Within r2SCAN+rVV10, lithium cyanamide (213) (I4/mmm)/gallium nitride (110) (F4̄3m) is found to have a separation work of 0.85 J/m^2, a minimum atom–atom distance between film and substrate of 1.97 Å and an interface dipole of -0.99 eV.
Experimentally, Bi1 O3 Sc1 (C2) has a volume of 13.73 Å³/atom (diffraction). Within r2SCAN, monoclinic Bi1 O3 Sc1 [C2/m, monoclinic] is found to have a volume of 14.4 Å3/atom.